Simulation summary

| Crystal | Symmetry | System | Method | Remark | Result | measured |
|---|---|---|---|---|---|---|
| Mn2Cr3AlS8 | R-3m | - | HSE06 | - | highest spin magnetic moment among all atomic sites 4.427 μ_B | - |
| C$_{5}$H$_{14}$ClN$_{3}$ | P2$_{1}$/c | at 6 GPa | vdW-DF3-opt2 | - | cell volume per atom 6.8 Å³/atom | C5H14ClN3 (P21/c) at ambient pressure: volume = 8.96 Å³/atom (143 K, diffraction) |
| chromium germanide Cr$_{5}$Ge$_{3}$ | I4/mcm | (101) surface plane, outermost layer Cr, subsurface Ge | r2SCAN | - | average surface energy of the two slab faces 1.06 J/m2; average tensile surface stress (τ$_{11}$ + τ$_{22}$)/2 1.0 N/m | - |
| indium gallium arsenide In$_{3}$Ga$_{2}$As$_{5}$ | C2 | -1.2% biaxial strain in the (100) plane | r²SCANh | - | calculated energy band gap 0.87 eV | - |
| copper nickel sulfide CuNiS$_{2}$ | I$\bar{4}$2d | - | HSE06 | - | calculated energy band gap 0.62 eV | - |
| ZrMnFe | Pm | - | r2SCAN | - | magnetization M 0.70 μ_B/atom | - |
| NiSi$_{3}$P$_{4}$ | I$\bar{4}$2m | - | r²SCAN + SOC | The undoped crystal's own electrons and holes change the coefficient by 10 μV/K or more up to 10¹⁹ per cm³ at 600 K and up to 10²⁰ at 900 K, and the second set's often at heavier doping and lower temperature too. Those values hang on the gap, and on giving electrons and holes the same relaxation time. r2SCAN usually makes a gap too narrow. HSE06 gives these bands a gap of 0.90 eV | intrinsic a-axis conductivity per unit relaxation time (σ$_{a}$/τ) at room temperature 0.00097 ×10¹⁸ per Ω m s; intrinsic a-axis conductivity per unit relaxation time (σ$_{a}$/τ) at T = 600 K 0.19 ×10¹⁸ per Ω m s; intrinsic a-axis conductivity per unit relaxation time (σ$_{a}$/τ) at T = 900 K 1.6 ×10¹⁸ per Ω m s; undoped electrical conductivity over relaxation time along the c axis at room temperature 0.00062 ×10¹⁸ per Ω m s; undoped electrical conductivity over relaxation time along the c axis at 600 K 0.13 ×10¹⁸ per Ω m s; undoped electrical conductivity over relaxation time along the c axis at 900 K 1.0 ×10¹⁸ per Ω m s | - |
| gallium vanadium selenide GaVSe$_{3}$ | P2$_{1}$/m | - | r²SCAN+rVV10 | - | Ga 4s PDOS per atom integrated over occupied states 1.1; DOS-weighted average of E − E$_{VBM}$ over occupied Ga 4s states -7.46 eV; Ga 4p PDOS per atom integrated over occupied states 1.7; V 3d PDOS per atom integrated over occupied states 3.7; DOS-weighted average of E − E$_{VBM}$ over occupied V 3d states -1.54 eV; Se 4p PDOS per atom integrated over occupied states 4.5 | - |